Computed values

DFT (PBEsol) gives 3R-CuYO2 a shear modulus (Hill average) of 35.12 GPa, a Young's modulus (Hill average) of 96.63 GPa, an elastic constant C11 of 190.7 GPa, an elastic constant C12 of 70.10 GPa and an elastic constant C13 of 97.19 GPa.
PBE+D3(BJ) predicts that a two-dimensional crystal of WNbN2I2 (Cm) (1 layer) (remark: doubtful: the cells may differ in a second way, such as a distortion that only some of them made, so their differences needn't come from the stated change) has a cleavage energy of 0.13 J/m2.
DFT (PBEsol) gives C15 Pt2Sr an electron-phonon coupling constant λ of 0.528 and an electrons' mean free path at 300 K of 5.490 nm.
derived from HSE06 and from r²SCAN's bands fitted to HSE06's (with spin-orbit coupling) predicts that β-beryllium oxide (temperature: 300, bands: hse06, carriers: holes, doping: 19) has a calculated band gap with spin-orbit coupling of 9.13 eV. As measured, BeO (wurtzite, P63mc) has a band gap of 10.6 eV.
DFT (PBE) gives NiBaS2 (P4/nmm) a density of 4.95 g/cm³, an energy above competing phases of 27 meV/atom, a cohesive energy of 4.42 eV/atom and a states at Fermi level of 0.35 per eV per atom. In experiments on it, the density is 4.93 g/cm³ (tetragonal, single crystal, from cell volume, X-ray).
G0W0 from r²SCAN gives LiBrO3 (Pnma) a calculated excess of the least direct gap over the band gap by G0W0, before the exciton of 0.15 eV.
DFT (PBEsol) gives HfSiC2 (P-4m2) (on the lattice of GeSiC2) a density of states within about 0.2 eV of the Fermi level of 0.080 states/eV per atom.
DFT (PBEsol) predicts that ZnMgO2 (P-6m2) (-2% uniaxial strain along [1-100]) has a mean transverse strain of 0.791 %.
DFT (PBEsol) gives tetragonal lithium metaborate (-0.75% biaxial strain in the (001) plane) a transverse speed of sound in a polycrystal of 6.283 km/s and an elastic Debye temperature of 1076 K.
PBE+D3(BJ) predicts that a two-dimensional crystal of Zn2PI (R3m) (3 layers) has a cleavage energy of 0.34 J/m2.
the learned potential PET-OMATPES, at its own relaxed structure and not DFT's predicts that FeTcW3 (R3m) has a volume in a learned potential, at its own relaxed structure of 14.94 Å³ per atom, a formation energy in a learned potential, at its own relaxed structures of 0.122 eV per atom and an energy above rivals in a learned potential, at its own relaxed structures of 122 meV per atom.
r²SCAN+rVV10 gives thorium monotelluride(10-11) (P-6m2) a surface energy of 1.09 J/m2.
DFT (PBEsol) predicts that Li4SO (P4/mmm) (remark: doubtful: the cell and its end members may not have kept one structure) has an energy of mixing from Li2O and Li2S in the Fm-3m structure of 122.5 meV/atom.
r2SCAN meta-GGA gives TiVSn (P-3m1) a density of 6.84 g/cm³, a cohesive energy of 4.47 eV/atom and a states at Fermi level of 1.06 per eV per atom.
PBE+SOC predicts that PdHf2 (I4/mmm) (+1% biaxial strain in the (001) plane) has a density of states within about 0.2 eV of the Fermi level of 0.573 states/eV per atom and a mean Fermi velocity of 4.920 10⁵ m/s.
DFT (PBE) predicts that SiB3N4 (P-3m1) has a density of 2.01 g/cm³, an energy above competing phases of 144 meV/atom and a cohesive energy of 6.58 eV/atom.